HfZr, (11-20) film, about 10 Å thick, with Mg for the outermost Hf by PBE → density of states within about 0.2 eV of the Fermi level 1.091 states/eV per atom
Ca3NGe [Pm-3m] by PBEsol → density of states within about 0.2 eV of the Fermi level 0.746 states/eV per atom, shear modulus (Hill average) 40.61 GPa, Young's modulus (Hill average) 99.37 GPa, elastic constant C11 108.1 GPa, elastic constant C12 35.80 GPa, elastic constant C44 43.89 GPa
NaCl-type LaTe by r²SCAN → density of states within about 0.2 eV of the Fermi level 0.685 states/eV per atom, mean Fermi velocity 6.586 10⁵ m/s, Drude plasma energy (mean over directions) 4.946 eV, resistivity times mean free path, ρλ (mean over directions) 14.12 10⁻¹⁶ Ω m²
trigonal BV2 [P-3m1, No. 164] by PBE → density of states within about 0.2 eV of the Fermi level 0.811 states/eV per atom, mean Fermi velocity 2.921 10⁵ m/s
fluorite-type Ga2Au by PW91 → density of states within about 0.2 eV of the Fermi level 0.331 states/eV per atom, mean Fermi velocity 11.38 10⁵ m/s
Ta [Im-3m] by r²SCAN → density of states within about 0.2 eV of the Fermi level 1.251 states/eV per atom, mean Fermi velocity 6.190 10⁵ m/s, Drude plasma energy (mean over directions) 8.847 eV, resistivity times mean free path, ρλ (mean over directions) 4.333 10⁻¹⁶ Ω m² [measured: plasma energy = 7.2 eV (295 K, Drude fit)]
Au3Cd3AlAs [Pmm2] by PBEsol → density of states within about 0.2 eV of the Fermi level 0.289 states/eV per atom
TaVN [P3m1] by r²SCAN → density of states within about 0.2 eV of the Fermi level 0.488 states/eV per atom, mean Fermi velocity 4.716 10⁵ m/s, shear modulus (Hill average) 132.3 GPa, Young's modulus (Hill average) 340.7 GPa, elastic constant C11 480.1 GPa, elastic constant C12 127.3 GPa
tetragonal Ti3Ru2 [I4/mmm, No. 139] by PBEsol → density of states within about 0.2 eV of the Fermi level 0.493 states/eV per atom, shear modulus (Hill average) 103.3 GPa, Young's modulus (Hill average) 264.5 GPa, elastic constant C11 397.3 GPa, elastic constant C12 99.83 GPa, elastic constant C13 118.2 GPa
YGa2 [P6/mmm], -1.5% biaxial strain in the (11-20) plane by LDA (remark: doubtful: the average over energy may be far from the value at the Fermi level itself, and can even change the other way) → density of states within about 0.2 eV of the Fermi level 0.417 states/eV per atom
WVS2Se2 [P3m1] by PBE+D3(BJ) → density of states within about 0.2 eV of the Fermi level 0.292 states/eV per atom, spin polarisation near the Fermi level -36.60 %, largest spin moment on one atom 0.733 μB
rhombohedral VTi4C5 [R-3m, No. 166] by PBEsol → density of states within about 0.2 eV of the Fermi level 0.250 states/eV per atom
TiTaWAl5 [P4/mmm] by r²SCAN → density of states within about 0.2 eV of the Fermi level 0.485 states/eV per atom
AgAl4 [I4/mmm], on the lattice of CuAl4 by r²SCAN → density of states within about 0.2 eV of the Fermi level 0.287 states/eV per atom, Drude plasma energy (mean over directions) 8.805 eV, Drude plasma energy (in the basal plane) 9.582 eV, resistivity times mean free path, ρλ (mean over directions) 7.931 10⁻¹⁶ Ω m², resistivity times mean free path, ρλ (in the basal plane) 6.902 10⁻¹⁶ Ω m²
cubic TaC, +0.5% biaxial strain in the (001) plane by revPBE → density of states within about 0.2 eV of the Fermi level 0.315 states/eV per atom, mean Fermi velocity 9.567 10⁵ m/s, energy relative to the unstrained cell 1.581 meV/atom, mean in-plane stress, positive in tension 4.074 GPa
hcp La [P63/mmc], -1.5% biaxial strain in the (10-10) plane by PBEsol+SOC → density of states within about 0.2 eV of the Fermi level 1.850 states/eV per atom
CsCl-type AlRu by PBE → density of states within about 0.2 eV of the Fermi level 0.817 states/eV per atom, mean Fermi velocity 5.408 10⁵ m/s
trigonal SnPdAuIn [P3m1, No. 156] by LDA → density of states within about 0.2 eV of the Fermi level 0.488 states/eV per atom, mean Fermi velocity 8.162 10⁵ m/s
InTe [Fm-3m], -3% biaxial strain in the (111) plane, other dimensions held by r²SCAN → density of states within about 0.2 eV of the Fermi level 0.430 states/eV per atom, mean Fermi velocity 10.41 10⁵ m/s, mean in-plane stress, positive in tension -3.553 GPa
Al2CuS4, 2D form, two layers, parallel, S over Cu by PBE+D3(BJ) → density of states within about 0.2 eV of the Fermi level 0.306 states/eV per atom, binding energy of the two layers 0.780 J/m²
hexagonal Au2K [P6/mmm, No. 191] by r²SCAN → density of states within about 0.2 eV of the Fermi level 0.194 states/eV per atom, mean Fermi velocity 10.62 10⁵ m/s
hcp Lu by WC+SOC → density of states within about 0.2 eV of the Fermi level 1.654 states/eV per atom, mean Fermi velocity 2.938 10⁵ m/s
rhombohedral Sb [R-3m, No. 166], at 0.5 GPa by PBEsol (remark: doubtful) → density of states within about 0.2 eV of the Fermi level 0.094 states/eV per atom
rhombohedral Sn2Rh3S2 [R-3m, No. 166], on the lattice of Ni3Sn2S2 by r²SCAN → density of states within about 0.2 eV of the Fermi level 0.525 states/eV per atom